Calculated properties

1. Al2Ni3Ti (P4/mmm): r2SCAN meta-GGA Ti 3d partial density of states at the Fermi level per eV per Ti atom 1.13, Ni 3d partial density of states at the Fermi level per eV per Ni atom 0.56, Al 3p partial density of states at the Fermi level per eV per Al atom 0.23
2. Ni3PtN (Pm-3m): r2SCAN meta-GGA dNN(Ni–N) 1.89 Å, dNN(Ni–Pt) 2.67 Å
3. Al2AsBi3In2 (R3m): DFT (PBEsol) formation energy from the elements 0.02 eV atom⁻¹
4. YIr2GeSi (P4/nmm): r2SCAN meta-GGA Y 4d partial density of states at the Fermi level per eV per Y atom 0.56, Ir 5d partial density of states at the Fermi level per eV per Ir atom 0.34, Ge 4s partial density of states at the Fermi level per eV per Ge atom 0.021, Ge 4p partial density of states at the Fermi level per eV per Ge atom 0.34, Si 3p partial density of states at the Fermi level per eV per Si atom 0.22
5. Ag3InTe4Zr (P-43m): r2SCAN + SOC energy separation of the spin-split valence bands 19 meV, SOC-induced conduction-band spin splitting 23 meV, conduction-band spin-splitting coefficient α 0.29 eV Å
6. Ni3S4Sn (P-43m): r2SCAN meta-GGA mean density of states in a window of roughly ±0.2 eV centred on EF 0.871 states/eV per atom, G_VRH 24.70 GPa, VRH Young's modulus 64.32 GPa, elastic stiffness coefficient c11 92.96 GPa, elastic stiffness coefficient c12 34.71 GPa, elastic stiffness coefficient c44 22.13 GPa
7. Gd11In9Ni4 (Cmmm): r2SCAN meta-GGA Gd 5d partial density of states at the Fermi level per eV per Gd atom 0.52, Gd 4f partial density of states at the Fermi level per eV per Gd atom 0.034, Ni 3d partial density of states at the Fermi level per eV per Ni atom 0.24, In 5s partial density of states at the Fermi level per eV per In atom 0.029, In 5p partial density of states at the Fermi level per eV per In atom 0.29
8. Ba4O6Rh (I4/mmm): HSE06 hybrid DFT calculated bandgap Eg for a single spin orientation 0.66 eV
9. FLaLuNSe (C2/m): r2SCAN+SOC (remark: doubtful: the cell and its end members may not have kept one structure) mixing enthalpy with respect to C2/m La2NSeF and C2/m Lu2NSeF 70.13 meV/atom
10. H6RuYb2 (Fm-3m): r2SCAN meta-GGA (remark: 4f levels left out) calculated largest Eg near the Fermi energy 2.900 eV, calculated E_gap (HOMO-LUMO) 2.900 eV
11. GaRuY (P-6m2): PET-OMAD-S (machine-learned potential) atomic volume 19.0 Å3/atom
12. 42.8SiO2-41.6HfO2-15.6Al2O3 glass (mol%): r2SCAN meta-GGA (remark: a learned potential made the glass) εs 9.183
13. BiO7Y3 (P-1), hole transport: r2SCAN + SOC Seebeck coefficient at 300 K and a carrier concentration of 1e+18 cm⁻³ 682 μV/K, Seebeck coefficient at 300 K and a carrier concentration of 1e+19 cm⁻³ 484 μV/K, Seebeck coefficient at 300 K and a carrier concentration of 1e+20 cm⁻³ 289 μV/K, Seebeck coefficient at 300 K and a carrier concentration of 1e+21 cm⁻³ 117 μV/K
14. powellite (CaMoO4): evGW0@r2SCAN calculated largest Eg near the Fermi energy 6.088 eV, calculated E_gap (HOMO-LUMO) 6.088 eV [measured: band gap 3.79 eV (tetragonal scheelite, powder, UV-vis diffuse reflectance)]
15. Ba3BiFe2O9 (P-3m1): r2SCAN+U formation energy from the elements -2.16 eV atom⁻¹
16. Ba4NZn (I41/a): r2SCAN meta-GGA dNN(Ba–N) 2.53 Å, dNN(Ba–Zn) 3.55 Å